Simulation summary

stannite-type Cu2ZnSnSe4, Cu_{Zn}, at the chemical potential limit most favorable to the defect / r2SCAN with HSE06 band edges / defect formation energy with EF halfway between the VBM and CBM 0.26 eV
monoclinic K2WF6 (C2/m) / r2SCAN+U shifted to the HSE06 gap / static refractive index n(0) 1.54 / high-frequency dielectric constant 2.39 / index of refraction at 589 nm 1.56 / birefringence Δn at long wavelengths 0.029 / birefringence value (Δn) at λ = 589 nm 0.031 / direct absorption onset at α = 1 μm⁻¹ 4.15 eV
ZnAlSbTe (R3m), Si on Al's site / r2SCAN+rVV10 with HSE06 band edges / full width at half maximum of the emission band at room temperature for hole capture at charge 0 0.25 eV
Li3Cu4SnO8 (C2/m) / r²SCAN / atomic volume 10 Å³/atom
Sr2Zn3In (Cm) / r²SCAN / reflectance at 450 nm 52 % / reflectance at 550 nm 63 % / reflectance at 633 nm 65 % / reflectance at 650 nm 65 %
Pm-3m TlCl(100) on Pnma GeS(001) / r2SCAN+rVV10 with HSE06 band edges / band offset VBM(TlCl) − VBM(GeS) -0.391 eV / band offset CBM(TlCl) − CBM(GeS) 0.186 eV
orthorhombic Ba3Al2Si2 (Immm) / r²SCAN / width of the hyperbolic region 0.30 eV / average imaginary part of the interband relative permittivity (800–2500 nm) 9.5
Ag4FeF8 (C2/m) / r2SCAN+U / elastic constant C46 4.3 GPa
Mg2Cd2TeSe3 (C2), Li on Mg's site, in the growth that favours it most / r2SCAN+rVV10 with HSE06 band edges (remark: further charges may be stable) / defect formation energy ΔHD,q (q = +1, EF = EV) 1.57 eV / defect formation energy ΔHD,q (q = 0, EF = EV) 0.86 eV / defect formation energy ΔHD,q (q = -1, EF = EV) 1.54 eV
tetragonal SrPdSn2Si (I4mm) / r²SCAN / C_abs/V of a small sphere in water (400–700 nm) 12 μm²/μm³ / C_abs/V of a small sphere in water (700–1350 nm) 6.3 μm²/μm³
monoclinic BiAlS3 (P21/c), electron carriers / HSE06+SOC / 300 K Seebeck coefficient when doped to 1e+18 carriers per cubic centimeter -652 uV/K / 300 K Seebeck coefficient when doped to 1e+19 carriers per cubic centimeter -454 uV/K / 300 K Seebeck coefficient when doped to 1e+20 carriers per cubic centimeter -258 uV/K / 300 K Seebeck coefficient when doped to 1e+21 carriers per cubic centimeter -83 uV/K
wadsleyite (Mg2SiO4) / r²SCAN / first-order pressure coefficient of the electronic gap 39.7 meV/GPa / theoretical volume deformation potential of the band gap aV -6.79 eV / theoretical rate of change of the minimum vertical gap with the natural logarithm of volume -6.64 eV / B 171 GPa; vs lab value: bulk modulus 174 GPa (Brillouin scattering)
Ir3Si4 (Pnma) / r²SCAN / formation enthalpy -0.7 eV per atom
germanium(110)/rubidium auride oxide (110) interface / r2SCAN+rVV10 / work of interfacial separation 0.68 J m⁻² / shortest interatomic distance across the interface 2.50 Å
Sc4AsS3 (R-3m) / r²SCAN / incompressibility 100 GPa
orthorhombic Sc4GaN5 (010) (Immm), 8.9 Å thick / HSE06 / surface EA 2.7 eV
MoSTe (Cm), +3% uniaxial strain along [010], other dimensions held / HSE06+D3(BJ) / theoretical band gap 1.0 eV
monoclinic Na2Th(PO4)2 (C2/c) / r²SCAN / ⟨q_Bader⟩(Na) 0.91 e / ⟨q_Bader⟩(Th) 2.91 e / ⟨q_Bader⟩(P) 3.87 e / ⟨q_Bader⟩(O) -1.56 e
La3PTe2 (C2/c) / r2SCAN+rVV10 / interband ε2 at 0.5 eV 30 / interband ε2 at 0.75 eV 8.0 / interband ε2 at 1 eV 3.3 / interband ε2 at 1.25 eV 1.9 / interband ε2 at 1.5 eV 1.5 / interband ε2 at 2 eV 1.8
monoclinic YScW2N6 (C2/c), electron carriers / r2SCAN+SOC / 300 K Seebeck coefficient when doped to 1e+18 carriers per cubic centimeter -588 uV/K / 300 K Seebeck coefficient when doped to 1e+19 carriers per cubic centimeter -390 uV/K / 300 K Seebeck coefficient when doped to 1e+20 carriers per cubic centimeter -198 uV/K / 300 K Seebeck coefficient when doped to 1e+21 carriers per cubic centimeter -56 uV/K
monoclinic Y3Zn2In4 (C2/m) / r²SCAN / bare intraband plasma frequency ħω_p 4.10 eV / minimum Drude plasma frequency over polarization directions 3.75 eV / lowest plasmon energy ħω_pl 12.83 eV / solar absorptance of an opaque sample 45 % / light transmittance τv of a 10 nm layer 23 % / width of the hyperbolic region 0.00 eV
V3Ge–gallium nitride (0001) interface / r2SCAN with HSE06 band edges (remark: this method failed its lab check) / electron barrier height 1.64 eV / hole barrier height 1.51 eV
rhombohedral Ba2NiIr (R3m) / r2SCAN+rVV10 / average Bader volume per Ba atom 42.6 Å3 / average Bader volume per Ni atom 17.7 Å3 / average Bader volume per Ir atom 27.9 Å3
antiperovskite Co4N, uniaxial strain ε = +1% along [111] / r²SCAN / lowest optical phonon frequency at Γ (imaginary shown as negative) 133.7 cm^-1